Simulation summary

Within r²SCAN, the (001) facet of LaCoGe3 (I4mm, no. 107) (terminated by La over Ge and, on the other side, terminated by Co over 2 Ge) is found to have a mean surface energy of 1.42 J/m² and a mean tensile surface stress averaged over directions of -0.1 N/m.
Within r²SCAN, NiAsSe (P2_13, no. 198) is found to have a highest mode slope of 3.9 cm-1/GPa, a highest mode Gruneisen parameter of 1.71, a least Gruneisen parameter of modes from 50 cm-1 of 0.5 and a bulk modulus of 109 GPa.
Tb5Si3B (P6_3/mcm, no. 193) was studied in r²SCAN, where its unscreened plasma energy of free electrons equals 2.18 eV, its least unscreened plasma energy over polarisations equals 1.66 eV, its lowest plasmon equals 14.73 eV, its sunlight absorbed by an opaque piece equals 50 %, its daylight through a 10 nm film equals 31 % and its width of hyperbolic range equals 0.00 eV.
Within r²SCAN+D3(BJ), ordered Mg0.75Hg0.25O (Pmm2, no. 25) is found to have a density of states within about 0.2 eV of the Fermi level of 0.016 states/eV per atom.
Co5O8 (C2, no. 5) was studied in r²SCAN+U, where its electron mass (along b) equals 2.5 m_e, its electron mass (along a) equals 2.8 m_e and its electron mass (normal to the ab plane) equals 15 m_e.
Within r²SCAN+rVV10 with HSE06 band edges, S-site F (F_{S}) in WSeS (tungsten sulfoselenide) (P-3m1, no. 164) is found to have a transition level above valence band (+1/0) of 0.63 eV, a transition level below conduction band (+1/0) of 0.76 eV, a transition level above valence band (0/-1) of 1.38 eV and a transition level below conduction band (0/-1) of 0.01 eV.
Within r²SCAN, SrHo2CuO5 (Pnma) is found to have a volume of 13.0 Å³/atom. As measured, it has a volume of 13.27 Å³/atom (diffraction).
Within r²SCAN+U, Sr3Fe2WO9 (C2/m, no. 12) is found to have an electrons per atom (filled shells, Fe 3d) of 5.7, a band centre from the valence band top (filled shells, Fe 3d) of -5.55 eV, an electrons per atom (filled shells, W 5d) of 3.0, a band centre from the valence band top (filled shells, W 5d) of -5.11 eV, an electrons per atom (filled shells, O 2p) of 5.1 and a band centre from the valence band top (filled shells, O 2p) of -2.77 eV.
La6PtAs2S3 (C2/m, no. 12) was studied in r²SCAN+rVV10, where its resistivity times mean free path along worst axis equals 51.7 ×10⁻¹⁶ Ω m² and its spin polarisation of current equals 3 %.
Within r²SCAN, Y4C7 (P21/c) is found to have a states at the Fermi level per eV per atom of its element (Y 4d) of 0.005 and a states at the Fermi level per eV per atom of its element (C 2p) of 0.005.
Within r²SCAN, RbPbRhF6 (Imma, no. 74) is found to have a mean Bader charge (Rb) of 0.93 e, a mean Bader charge (Pb) of 1.62 e, a mean Bader charge (Rh) of 1.67 e and a mean Bader charge (F) of -0.70 e.
Within HSE, CdBeSe2 (I-42d) is found to have a magnetic moment of 0.00 μB/atom.
Ta8MnB18 (R-3m, no. 166) was studied in r²SCAN, where its volume equals 9.1 Å³/atom.
Cu-site Mg (Mg_{Cu}) in SrCuScSe3 (P2_1/m, no. 11) was studied in HSE, where its transition level above valence band (+1/0) equals 1.27 eV and its transition level below conduction band (+1/0) equals 0.03 eV.
Within r²SCAN, TiRhCuGa (F-43m) is found to have an absorption of a small sphere in water (400 to 700 nm) of 11 μm²/μm³ and an absorption of a small sphere in water (700 to 1350 nm) of 3.5 μm²/μm³.
Within r²SCAN+U shifted to the HSE06 gap, Ca2NiTa2O8 (C2/c, no. 15) is found to have a refractive index at long wavelengths of 2.01, an electronic permittivity of 4.06, a refractive index at 589 nm of 2.05, a birefringence at long wavelengths of 0.045, a birefringence at 589 nm of 0.046 and a Abbe number of 38.
Within r²SCAN+rVV10, RbLiCaI4 (P2_1/m, no. 11) is found to have a quadrupole coupling size (Li) of 0.022 MHz, a highest NQR line (Li) of 0.012 MHz, a field gradient Vzz (Ca) of -1.85 ×10²¹ V/m², a field gradient's asymmetry (Ca) of 0.87, a quadrupole coupling size (Ca) of 1.82 MHz and a highest NQR line (Ca) of 0.359 MHz.
Within r²SCAN+rVV10, RbSc5Te8 (C2/m, no. 12) is found to have a bulk over shear modulus of 1.70, a longitudinal sound speed of 3.50 km/s, a transverse sound speed of 2.01 km/s, a mean sound speed of 2.23 km/s, a Debye temperature of 211 K and a minimum lattice thermal conductivity of 0.42 W/(m K).
Within TM, Re5Ni (P4/mmm) (remark: doubtful: it includes the strain energy of another functional's geometry) is found to have a formation energy of 0.11 eV/atom.
MgAl10O16 (R3m, no. 160) was studied in r²SCAN, where its mean Bader charge (Mg) equals 1.75 e, its mean Bader charge (Al) equals 2.58 e and its mean Bader charge (O) equals -1.72 e.
Within r²SCAN+rVV10 shifted to the HSE06 gap, Rb2Y2ZrSe6 (C2/m, no. 12) is found to have a calculated onset above band gap of 0.63 eV, an onset of direct absorption at 10 per μm of 2.97 eV, a direct absorption at 589 nm of 0.00 per μm and an efficiency of an ideal solar cell 0.5 μm thick by direct absorption of 5.0 %.
LaAuS2 (Pbcm) was studied in HSE, where its calculated band gap equals 2.08 eV.
Sc2PtAuSiSb (R3m) was studied in r²SCAN, where its density equals 8.54 g/cm³, its energy above competing phases equals 40 meV/atom and its cohesive energy equals 5.08 eV/atom.
Within r²SCAN+rVV10, C16H15N3O2 (Cc, no. 9) is found to have an electron mass (along b) of 1.4 m_e, an electron mass (along c) of 1.6 m_e and an electron mass (normal to the bc plane) of 27 m_e.
Within DFT-LDA, face-centered cubic platinum is found to have a volume of 14.9 Å³/atom. Measurements on it find a volume of 15.08 Å³/atom (diffraction).
Within GGA-PBEsol, α-Sr2VO4 (I4/mmm) (+0.8% biaxial strain in the (100) plane) (remark: without LO-TO splitting) is found to have a highest zone-center phonon of 583 cm-1. When unstrained Sr2VO4 (tetragonal K2NiF4-type, I4/mmm) is measured, the highest zone-centre phonon is 612 cm⁻¹ (ceramic, 13 K, infrared reflectivity).
Within WC, the (110) facet of Pt4NiAu (P4/mmm, no. 123) (film thickness 7.8 Å) is found to have a density of states within about 0.2 eV of the Fermi level of 1.434 states/eV per atom, a spin polarisation near the Fermi level of -28.58 % and a largest spin moment on one atom of 0.831 μB.
Within r²SCAN, the 193Ir Mössbauer spectrum of TiTaFe2Ir2Al2 (P-4m2) is found to have an isomer shift against Ir metal (Ir) of 1.15 mm/s.
Within r²SCAN, BaMoO3 (R-3m, no. 166) is found to have a density of states within about 0.4 eV of the Fermi level of 0.411 states/eV per atom.
MgCaZn3O5 (Imm2) was studied in r²SCAN, where its hole mass (harmonic mean over directions) equals 2.063 m_e.
Within r²SCAN+U, Sr2YWO6 (C2/m, no. 12) is found to have a nearest neighbours (W–O) of 1.92 Å, a nearest neighbours (Y–O) of 2.22 Å and a nearest neighbours (Sr–O) of 2.54 Å.
The (100) facet of Ba3Zr2MoO9 (C2/m, no. 12) (terminated by a half layer of O over BaZrO) was studied in r²SCAN+U, where its filled surface states above valence top equals 0.40 eV and its tensile surface stress averaged over directions equals -0.2 N/m.